1. LiBiSe2 (R-3m): derived from perturbation theory for the dielectric response (r2SCAN) largest principal refractive index 3.46, mean Born charge of Bi 4.84 e
2. CaAl2F8 (C222): DFT-HSE06 formation energy -3.8 eV per atom
3. NbW (#221): DFT-r2SCAN density 13.66 g/cm³, energy above competing phases 24 meV/atom, states at Fermi level 0.58 per eV per atom
4. cubic BP, +2.4% [001] uniaxial strain, lateral dimensions fixed: DFT-PBEsol calculated band gap 1.0 eV; vs measured: unstrained BP (F-43m): band gap = 2.0 eV (298 K)
5. NbOBr2 (C2), gap: HSE06, wavelength: 589, thickness: 500: an independent-particle absorption spectrum (r2SCAN+rVV10, shifted to HSE06's gap) calculated height of the onset of absorption above the band gap 0.33 eV, absorption coefficient at 589 nm 0.99 per μm, limiting solar efficiency of a film 500 nm thick 12.2 %, refractive index at 589 nm 2.60, birefringence at 589 nm 0.649
6. antifluorite Na2Se (#225), under 2 GPa: TASK hole mass (harmonic mean over directions) 1.214 m_e
7. Ti2PtAl (#156): PET-MAD-S 1.6 (machine-learned potential) lowest optical phonon at the zone centre (negative if imaginary) 87.89 cm⁻¹
8. LiNi2Sn (#225), using the MgNi2Sn cell parameters: SCAN magnetic moment 0.1 μB per atom
9. Cs2PdBr6 (I4/mmm): DFT-HSE06 calculated band gap 1.1 eV; vs measured: Cs2PdBr6 (Fm-3m): band gap = 1.58 eV (single crystal, diffuse reflectance)
10. KNbSe2 (P63/mmc): DFT-HSE06 calculated band gap 1.2 eV
11. HfZrCu (#107): WC calculated band gap 0.0 eV
12. GaSiAsS (#187): r2SCAN+rVV10 density-of-states mass of the electrons 1.31 mₑ, electron mass in the lightest direction 0.35 mₑ, electron mass in the heaviest direction 1.08 mₑ, electrons' distance to the next band at their edge 0.73 eV, density-of-states mass of the holes 0.87 mₑ, hole mass in the lightest direction 0.18 mₑ
13. HfP (P63/mmc), wavelength: 633, thickness: 10: r2SCAN, from the optical spectrum plasma energy of the free electrons 4.41 eV
14. RbAu (#194): r2SCAN+rVV10 magnetic moment 0.0 μB per atom
15. MnCrTcO6 (#102): r2SCAN+U volume 10 Å³ per atom
16. CaF2-type PtAl2, (110) plane strained biaxially by +0.8%: DFT-PBEsol phonon-limited resistivity at 300 K 7 μΩ cm
17. Nb3P4S3(211) surface (#229): DFT-r2SCAN surface energy 0.6 J/m²
18. Hf2InB2 (#187): DFT-r2SCAN density 11.12 g/cm³, energy above competing phases -36 meV/atom, cohesive energy 6.28 eV/atom, states at Fermi level 0.23 per eV per atom
19. antifluorite Rb2Se (#225), (001) plane strained biaxially by -2.25%: DFT-r2SCAN volume 42 Å³ per atom; vs measured: unstrained Rb2Se (Fm-3m): volume = 42.97 Å³/atom (diffraction)
20. TaGeC2 (#160): optB88-vdW calculated band gap 0.0 eV
21. KBi2 (Fd-3m): DFT-PBEsol lattice constant a 9.406 Å, density 7.296 g/cm³, mean distance to the nearest neighbour 3.517 Å; vs measured: a = 9.5 Å (C15 (Cu2Mg type))
22. LiPtGa2 (#225): DFT-r2SCAN density of states within about 0.2 eV of the Fermi level 0.220 states/eV per atom, mean Fermi velocity 11.16 10⁵ m/s
23. LiCd (#221): PBEsol with the coupling to phonons Sommerfeld coefficient γ 2.15 mJ/(mol K²)
24. CaCrAs (#62): DFT-r2SCAN density 4.45 g/cm³, energy above competing phases 48 meV/atom, cohesive energy 3.63 eV/atom, states at Fermi level 0.01 per eV per atom
25. ordered Na0.5Li0.5NO3 (#148): PET-OMAD-S (machine-learned potential) shear modulus (Hill average) 18.04 GPa, Young's modulus (Hill average) 46.17 GPa, highest zone-centre vibration of the computed cell 1388 cm⁻¹, energy of mixing from NaNO3 and LiNO3 in the R-3c structure 1.589 meV/atom, Poisson's ratio (Hill average) 0.280, longitudinal speed of sound in a polycrystal 5.008 km/s
26. ZnAsS3 (#12): vdW-DF3-opt2 density 3.79 g/cm³, energy above competing phases 177 meV/atom
27. Ti2Al7C (R-3m): DFT-r2SCAN magnetic moment 0.0 μB per atom
28. ZnTe (F-43m): DFT-PBEsol density 5.735 g/cm³, mean distance to the nearest neighbour 2.628 Å, lattice constant a 6.069 Å, shortest distance from Zn to another atom 2.628 Å; vs measured: density = 5.72 g/cm³, a = 6.104 Å (300 K)
29. RbAgCrO4 (#159): DFT-HSE06 calculated least direct gap 3.57 eV
30. schafarzikite (FeSb2O4): DFT-r2SCAN calculated band gap 0.2 eV
31. WF3 (#12): HSE06+D3 calculated least direct gap 3.63 eV, density 7.55 g/cm³
32. Tl4U3O11 (#12): DFT-r2SCAN formation energy -2.5 eV per atom